First-principles data

When MoW3 (Cmcm) is calculated with r2SCAN, the convex hull distance ΔE_hull is 2 meV atom⁻¹, the cohesive energy of the solid is 7.39 eV/atom, the N(E_F) is 0.40 per eV per atom, the Sommerfeld constant without mass enhancement is 3.76 mJ/(mol K²), the calculated density is 16.97 g/cm3 and the SOC-corrected formation energy is 0.002 eV/atom.

We ran PBEsol+DMFT on CoIr2W (Amm2) and found that its Sommerfeld constant is 11.436 mJ/(mol K²).

When WNa6O6 (R-3) is calculated with r2SCAN, the heat capacity C_v at 50 K is 34 J/(mol K), the heat capacity C_v at 100 K is 112 J/(mol K), the heat capacity C_v at 200 K is 217 J/(mol K), the heat capacity C_v at 298 K is 264 J/(mol K), the heat capacity C_v at 600 K is 307 J/(mol K) and the heat capacity C_v at 1000 K is 317 J/(mol K).

When Zn2AgZr (Fm-3m) is calculated with r2SCAN, the convex hull distance ΔE_hull is 103 meV atom⁻¹, the cohesive energy of the solid is 3.05 eV/atom, the N(E_F) is 0.43 per eV per atom, the Sommerfeld constant without mass enhancement is 4.00 mJ/(mol K²) and the calculated density is 8.25 g/cm3.

We ran PBEsol+DMFT on Ti2GeSi2 (Immm) (fixed Ti2PtSi2 cell) and found that its Sommerfeld constant is 9.850 mJ/(mol K²).

We ran PBEsol+DMFT on titanium tritelluride (TiTe3) (P4/mmm) and found that its Sommerfeld constant is 90.76 mJ/(mol K²).

When GaMn2W (Fm-3m) is calculated with PBEsol+DMFT, the Sommerfeld constant is 16.184 mJ/(mol K²).

We ran r2SCAN+rVV10 on Bi2Au2Ba (I4/mmm) and found that its convex hull distance ΔE_hull is 34 meV atom⁻¹, its cohesive energy of the solid is 3.53 eV/atom, its N(E_F) is 0.49 per eV per atom, its Sommerfeld constant without mass enhancement is 5.75 mJ/(mol K²), its calculated density is 11.06 g/cm3 and its SOC-corrected formation energy is -0.520 eV/atom.

We ran r2SCAN on ZnBaGe (P63/mmc) and found that its density at room temperature is 5.44 g/cm3, its bulk modulus K_0 in the static approximation is 45 GPa, its volumetric elastic modulus at 0 K is 45 GPa, its volumetric elastic modulus at room temperature is 43 GPa, its Cp at room temperature is 74.7 J/(mol K) and its specific heat capacity at room temperature is 0.271 J g⁻¹ K⁻¹.

When IrRuCo2Sc2 (C2/m) is calculated with PBEsol+DMFT, the Sommerfeld constant is 29.088 mJ/(mol K²).

We ran r2SCAN on AgIrSc4 (F-43m) and found that its convex hull distance ΔE_hull is 27 meV atom⁻¹, its cohesive energy of the solid is 4.88 eV/atom, its N(E_F) is 0.95 per eV per atom, its Sommerfeld constant without mass enhancement is 13.44 mJ/(mol K²), its calculated density is 6.39 g/cm3 and its SOC-corrected formation energy is -0.527 eV/atom.

In experiments on MgNi2 (P63/mmc), the heat capacity is 74.4 J/(mol K) (291 to 373 K, mean over 18-100 C). When MgNi2 (Fd-3m) is calculated with r2SCAN, harmonic, at constant volume, the lattice specific heat at 298 K in the harmonic approximation (r2SCAN) is 68.4 J/(mol K).

Measurements on ZrTe2 (P-3m1) find a density of 6.38 g/cm³ and a heat capacity of 74.1 J/(mol K) (298.15 K, low-temperature calorimetry). When CdI2-type zirconium ditelluride (ZrTe2) is calculated with r2SCAN+rVV10, the equilibrium volume at room temperature is 31.38 Å^3/atom, the density at room temperature is 6.11 g/cm3, the bulk modulus K_0 in the static approximation is 26 GPa, the volumetric elastic modulus at 0 K is 25 GPa, the volumetric elastic modulus at room temperature is 23 GPa and the Cp at room temperature is 74.1 J/(mol K).

We ran r2SCAN+rVV10, harmonic on Ga8Sb7N (F-43m) and found that its upper edge divided by lower edge of the lowest-frequency gap in the r2SCAN phonon spectrum (set to 1 without a gap) is 1.04, its r2SCAN zero-point vibrational energy is 29.0 meV atom⁻¹ and its S_vib(298 K, r2SCAN) is 598 J/(mol K).

We ran r2SCAN+rVV10 on La4As2P (Cmcm) and found that its convex hull distance ΔE_hull is 89 meV atom⁻¹, its cohesive energy of the solid is 5.28 eV/atom, its N(E_F) is 0.51 per eV per atom, its Sommerfeld constant without mass enhancement is 8.47 mJ/(mol K²) and its calculated density is 5.84 g/cm3.

We ran PBEsol+DMFT on Co3Ta (I4/mmm) and found that its Sommerfeld constant is 31.872 mJ/(mol K²).

When Pd2Ni2AsP (P4mm) is calculated with PBEsol+DMFT, the Sommerfeld constant is 9.018 mJ/(mol K²).

We ran r2SCAN+rVV10 on CuGdI (C2/m) and found that its convex hull distance ΔE_hull is 10 meV atom⁻¹, its cohesive energy of the solid is 4.15 eV/atom, its N(E_F) is 0.19 per eV per atom, its Sommerfeld constant without mass enhancement is 1.35 mJ/(mol K²), its calculated density is 6.89 g/cm3 and its SOC-corrected formation energy is -0.848 eV/atom.

When Hf3NbC2Si2 (P-3m1) (P-3m1 order with 17% unlike pairs) is calculated with PBEsol+DMFT, the Sommerfeld constant is 8.432 mJ/(mol K²).

When Ti4GeC2S (P-6m2) (fixed Hf4GeC2S cell) is calculated with PBEsol+DMFT, the Sommerfeld constant is 12.408 mJ/(mol K²).

We ran PBEsol+DMFT on InRh2Mg (Fm-3m) and found that its Sommerfeld constant is 3.640 mJ/(mol K²).

We ran r2SCAN on Pt2Ti2SiGe (P-4m2) and found that its directionally averaged linear coefficient of thermal expansion (CTE) at room temperature is 6.587 ×10⁻⁶ K⁻¹, its Grüneisen parameter at room temperature is 1.577, its C_p at room temperature is 137.04 J/(mol K) and its entropy S at T = 298.15 K is 168.36 J/(mol K).

We ran r2SCAN on La5Sc4Sn4 (I4/m) and found that its convex hull distance ΔE_hull is 36 meV atom⁻¹, its cohesive energy of the solid is 4.44 eV/atom, its N(E_F) is 0.60 per eV per atom, its Sommerfeld constant without mass enhancement is 18.3 mJ/(mol K²), its calculated density is 5.64 g/cm3 and its SOC-corrected formation energy is -0.686 eV/atom.

When Sn2PtZr6 (P-62m) is calculated with r2SCAN, the convex hull distance ΔE_hull is 0.0 meV atom⁻¹, the cohesive energy of the solid is 5.81 eV/atom, the N(E_F) is 0.78 per eV per atom, the Sommerfeld constant without mass enhancement is 16.47 mJ/(mol K²), the calculated density is 8.16 g/cm3 and the SOC-corrected formation energy is -0.663 eV/atom.

We ran PBEsol+DMFT on Ir3Nb2 (Immm) and found that its Sommerfeld constant is 10.795 mJ/(mol K²).

We ran r2SCAN on Ni3Mn3AsP2 (P-62m) and found that its convex hull distance ΔE_hull is 25 meV atom⁻¹, its cohesive energy of the solid is 4.24 eV/atom, its N(E_F) is 0.41 per eV per atom, its Sommerfeld constant without mass enhancement is 8.73 mJ/(mol K²) and its calculated density is 7.00 g/cm3.

When GaNbZr (P4/nmm) is calculated with PBEsol+DMFT, the Sommerfeld constant is 6.042 mJ/(mol K²).

We ran r2SCAN on PtCuSr2O6 (R-3) and found that its convex hull distance ΔE_hull is 64 meV atom⁻¹, its cohesive energy of the solid is 4.65 eV/atom, its N(E_F) is 0.47 per eV per atom, its Sommerfeld constant without mass enhancement is 11.0 mJ/(mol K²), its calculated density is 7.26 g/cm3 and its SOC-corrected formation energy is -1.644 eV/atom.

We ran r2SCAN on ScRh6SiAs3 (P-6m2) and found that its convex hull distance ΔE_hull is 0.0 meV atom⁻¹, its cohesive energy of the solid is 5.35 eV/atom, its N(E_F) is 0.50 per eV per atom, its Sommerfeld constant without mass enhancement is 13.0 mJ/(mol K²) and its calculated density is 9.29 g/cm3.

In the lab, AmBr3 (Cmcm) shows a density of 6.85 g/cm³ (orthorhombic, 298 K). When AmBr3 (Cmcm) is calculated with r2SCAN+rVV10, the convex hull distance ΔE_hull is 0.0 meV atom⁻¹, the cohesive energy of the solid is 3.61 eV/atom, the N(E_F) is 0.11 per eV per atom, the Sommerfeld constant without mass enhancement is 1.00 mJ/(mol K²), the calculated density is 6.80 g/cm3 and the SOC-corrected formation energy is -1.861 eV/atom.

In the lab, GeAs (I4mm) shows a density of 6.1 g/cm³ (tetragonal high-pressure phase (distorted NaCl), quenched, X-ray density). We ran r2SCAN on tetragonal germanium arsenide (GeAs) and found that its convex hull distance ΔE_hull is 149 meV atom⁻¹, its cohesive energy of the solid is 3.29 eV/atom, its N(E_F) is 0.24 per eV per atom, its Sommerfeld constant without mass enhancement is 1.12 mJ/(mol K²) and its calculated density is 6.01 g/cm3.

When Zn2Cu2Ir (C2/c) is calculated with r2SCAN, the convex hull distance ΔE_hull is 65 meV atom⁻¹, the cohesive energy of the solid is 3.69 eV/atom, the N(E_F) is 0.35 per eV per atom, the Sommerfeld constant without mass enhancement is 4.15 mJ/(mol K²), the calculated density is 11.64 g/cm3 and the SOC-corrected formation energy is -0.116 eV/atom.